At the PBE+D3(BJ) level, a sheet of VSnS2Se2 in C2/m (2 layers) shows a cleavage energy Ecl of 0.40 J m-2.
At the r2SCAN, of the electrons alone, at long wavelengths level, Na2TiO3 in C2/m, monoclinic shows a refractive index of 1.896 and a linear birefringence of 0.361.
According to PBE, Ta2WC in P63/mmc, hexagonal has a mean atomic volume of 14.7 Å³ per atom.
At the r2SCAN level, Ir2Zn2In in P-3m1, trigonal shows a mean atomic volume of 17.1 Å³ per atom.
According to r2SCAN, CaPrCo2O6 in R32, rhombohedral has a ρ_calc of 6.14 g/cm3, a decomposition energy (negative if stable) of 41 meV/atom and a N(EF) of 0.42 per eV per atom.
At the HSE06 level, ReSiO4 in Cmcm, orthorhombic shows a calculated minimum direct band gap of 2.10 eV.
According to r2SCAN, half-Heusler ZrCoBi has a ρ_calc of 10.09 g/cm3, a decomposition energy (negative if stable) of -94 meV/atom and a cohesive energy Ec of 4.65 eV atom⁻¹.
According to r2SCAN+rVV10, Ba(OH)2 in I4mm has a magnetization M of 0.00 μ_B/atom.
According to r2SCAN, Cu3Au-type Mn3Sb has a ρ_calc of 7.32 g/cm3, a decomposition energy (negative if stable) of 57 meV/atom, a cohesive energy Ec of 3.13 eV atom⁻¹ and a N(EF) of 0.75 per eV per atom.
Experiment gives HgS (P3121) a band gap of 2.1 eV (cinnabar (alpha), direct). At the HSE06 level, alpha-mercury sulfide shows a calculated minimum direct band gap of 2.40 eV.
According to r2SCAN, La2RuRhGe2 in P-4m2, tetragonal has an E_f of -0.86 eV atom⁻¹.
According to r2SCAN, Li4C2H3 in P-6m2 has a ρ_calc of 1.44 g/cm3, a decomposition energy (negative if stable) of 110 meV/atom, a cohesive energy Ec of 3.39 eV atom⁻¹ and a N(EF) of 0.03 per eV per atom.
According to PBE, K2NiCl6 in Fm-3m, cubic has a mean atomic volume of 26.2 Å³ per atom.
When unstrained AgGaS2 (I-42d) is measured, the band gap is 2.62 eV (298 K). According to HSE06@PBE, AgGaS2 (silver gallium sulfide) in I-42d, tetragonal (on the lattice of AgGaSe2) has a calculated Eg^dir of 1.695 eV.
At the BLYP level, CaSnN2 in R-3m shows a mean atomic volume of 20.7 Å³ per atom.
According to r2SCAN, Ca5NiZn4 in P-1, triclinic has an E_f of -0.21 eV atom⁻¹.
When SrAu2Ge2 (I4/mmm) is measured, the density is 9.89 g/cm³ (ThCr2Si2 type, X-ray density, X-ray diffraction). According to r2SCAN, SrAu2Ge2 in I4/mmm, tetragonal has a ρ_calc of 9.39 g/cm3, a decomposition energy (negative if stable) of 67 meV/atom, a cohesive energy Ec of 3.73 eV atom⁻¹ and a N(EF) of 0.44 per eV per atom.
At the r2SCAN level, BaRhIrP2 in I-4m2, tetragonal shows a phonon-limited resistivity at 300 K along the most conductive direction (r2SCAN) of 32.30 μΩ·cm, a maximum-to-minimum directional resistivity ratio from the r²SCAN functional of 1.27, a r2SCAN electron-phonon resistivity at 77 K in the Ziman approximation of 5.30 μΩ·cm, a r2SCAN phonon-limited TCR at 300 K of 0.37 % per K, a r2SCAN Drude scattering time τ at 300 K of 7.8 fs and a plasma energy ħω_p (r2SCAN) of 4.25 eV.
In the lab, unstrained Al (Fm-3m) shows a plasma energy of 15.1 eV (Drude plasma energy), a plasma energy of 14.98 eV, a plasma energy of 14.76 eV (Drude parameter) and a product of resistivity and mean free path of 7.6 10⁻¹⁶ Ω m² (single crystal, by Fuchs' model, residual resistivity against thickness). At the AM05 level, fcc aluminum (-0.8% biaxial strain in the (111) plane) shows a density of states N(E) averaged over approximately EF ± 0.2 eV of 0.387 states/eV per atom, a ⟨vF⟩ of 14.90 10⁵ m/s, a ħω_p (directional average) of 12.37 eV, a free-carrier plasma energy in the ab plane of 12.28 eV, an ωp ∥ c of 12.56 eV and a ρ0λ averaged over transport directions of 5.077 10⁻¹⁶ Ω m².
According to PBE, Al3PAs2 in I-4m2, tetragonal (-1.5% uniaxial strain along [100]) has a static relative permittivity of 11.1.
According to PET-OMat-S (machine-learned potential), FeCoSi in P-3m1 has a softest optical mode frequency at q = 0 (negative if unstable) of 183.0 cm⁻¹.
In the lab, unstrained LiF (Fm-3m) shows a band gap of 13.7 eV (single crystal, optical absorption). According to revPBE, B1 lithium fluoride (+1% biaxial strain in the (111) plane, other dimensions held) has a calculated band gap of 9.21 eV.
At the r2SCAN level, Cu3P (copper(I) phosphide) in Pm-3m, cubic (remark: without LO-TO splitting) shows a highest phonon wavenumber at q = 0 (without LO–TO splitting) of 439 cm⁻¹.
At the r2SCAN level, Mn3Pt5 in Im-3m, cubic shows a magnetization M of 0.00 μ_B/atom.